We ran PBEsol+SOC on ordered AlAs0.5Sb0.5 (space group P-4m2, no. 115) (-1% biaxial strain in the (001) plane) and found that its lowest zone-centre optic mode frequency (negative when imaginary) is 71.73 cm-1.

When ordered CuSe0.5S0.5 (space group P-6m2, no. 187) is calculated with r2SCAN, from the optical spectrum, the free-carrier plasma energy is 3.27 eV.

We ran HSE06 hybrid DFT on hexagonal perovskite Ba5Nb4O15 and found that its theoretical minimum vertical gap between the valence and conduction bands is 4.16 eV. When Ba5Nb4O15 (P-3m1) is measured, the smallest direct gap is 3.9 eV (powder, diffuse reflectance).

We ran r2SCAN meta-GGA on Cs3LiNa2Sb2 (space group P6_3/mmc, no. 194) and found that its formation enthalpy is -0.57 eV atom⁻¹.

When ClCuSe2Si (space group Pmn2_1, no. 31) is calculated with r2SCAN+D4, the crystallographic density Dx is 4.10 g cm⁻³.

We ran optB86b-vdW on InPS4 (space group I-4) and found that its cell volume per atom is 24.1 Å³/atom. When it is measured, the volume is 23.87 Å³/atom (diffraction).

We ran r2SCAN+rVV10 on Ba2Ge3Te (space group P21/m) and found that its theoretical E_gap is 0.00 eV.

When Li2HgBr4 (space group P-42m) is calculated with DFT (PBEsol), the crystallographic density Dx is 4.48 g cm⁻³.

When CrMoO6 (space group Imm2) is calculated with r2SCAN+U, the crystallographic density Dx is 3.27 g cm⁻³ and the E_hull (compound itself excluded from the hull) is 92 meV/atom.

When Li2MnSiO4 (space group I-42m) is calculated with r2SCAN+U, the cell volume per atom is 10.4 Å³/atom. Experiment gives Li2MnSiO4 (Pmn21) a volume of 10.52 Å³/atom (295 K, diffraction).

When AlBNP (space group R3m, no. 160) (+3% shear strain between [1-100] and [0001]) is calculated with PBE+D3, the energy relative to the unstrained structure is 2.765 meV/atom and the shear stress σs is 2.544 GPa.

We ran DFT (PBE) on Mg6Sb2SiTe (space group Cmmm, no. 65) and found that its magnetic moment per atom is 0.00 μB per atom.

We ran HSE06+D3 on AsHSi (space group P2_1/m, no. 11) and found that its theoretical E_gap is 1.64 eV.

We ran r2SCAN meta-GGA on Bi2Li3Sc (space group P-3m1, no. 164) and found that its crystallographic density Dx is 6.35 g cm⁻³, its E_hull (compound itself excluded from the hull) is 9 meV/atom, its cohesive energy is 2.91 eV atom⁻¹ and its density of states at the Fermi energy is 0.08 per eV per atom.

We ran optB86b-vdW on hexagonal close-packed zirconium and found that its lowest zone-centre optic mode frequency (negative when imaginary) is 71.92 cm-1.

We ran HSE06@PBE on YAlN2 (space group P3m1) (+1% biaxial strain in the (0001) plane) and found that its theoretical minimum direct energy gap is 3.396 eV.

When Y3AsTe2Cl2 (space group Immm) is calculated with r2SCAN+rVV10, the magnetic moment per atom is 0.00 μB per atom.

When ordered GeS0.75Se0.25 (space group C2/m, no. 12) is calculated with SevenNet-l3i5 (machine-learned potential), the lowest zone-centre optic mode frequency (negative when imaginary) is -115.3 cm-1.

When Cl6OsRb2 (space group I4/mmm, no. 139) is calculated with r2SCAN+rVV10, the cell volume per atom is 26.5 Å³/atom.

When C40 CrSi2 (space group P6222) is calculated with DFT (PBEsol), the theoretical E_gap is 0.34 eV. Experimentally, CrSi2 (P6222) has a band gap of 0.35 eV (C40 hexagonal, indirect).

When B2K3LuO6 (space group Pnnm, no. 58) is calculated with r2SCAN meta-GGA, the cell volume per atom is 14.3 Å³/atom.

When CsScSe4Sn (space group Pm, no. 6) is calculated with r2SCAN+rVV10, the magnetic moment per atom is 0.00 μB per atom.

We ran r2SCAN meta-GGA on CrFe2GaGe2 (space group Cmmm) and found that its E_hull (compound itself excluded from the hull) is 72 meV/atom and its density of states at the Fermi energy is 0.46 per eV per atom.

We ran r2SCAN+D4 on C2H5S2Cl9 (space group P1, no. 1) and found that its crystallographic density Dx is 1.77 g cm⁻³ and its E_hull (compound itself excluded from the hull) is 138 meV/atom.

We ran r2SCAN meta-GGA on NaBTeO5 (space group C2/c) and found that its magnetic moment per atom is 0.00 μB per atom.

We ran DFT (PBEsol) on MoSiC2 (space group P63mc) and found that its density of states N(E) averaged over approximately EF ± 0.4 eV is 0.448 states/eV per atom.

We ran PBE+rVV10L on wurtzite boron phosphide (+0.8% biaxial strain in the (11-20) plane) and found that its theoretical minimum direct energy gap is 2.642 eV. When BP (F-43m) is measured, the smallest direct gap is 4.25 eV (film, photo- and electroreflectance).

We ran r2SCAN meta-GGA on rhombohedral nickel carbide (10-10) (3.9 Å film) and found that its theoretical E_gap is 0.00 eV.

We ran AM05 on Li3Si (space group Pm-3m, no. 221) and found that its cell volume per atom is 15.1 Å³/atom.

We ran GFN1-xTB (tight binding) on c-boron nitride (-3% biaxial strain in the (110) plane, other dimensions held) and found that its average electron effective mass is 0.70 m_0.

When PrPt6B2 (space group P6/mmm) is calculated with r2SCAN meta-GGA (remark: 4f levels left out), the theoretical E_gap is 0.00 eV.

We ran r2SCAN meta-GGA on NbNdO6Ti (space group P2_12_12_1, no. 19) (remark: without LO-TO splitting) and found that its ω_max(Γ) is 857 cm-1.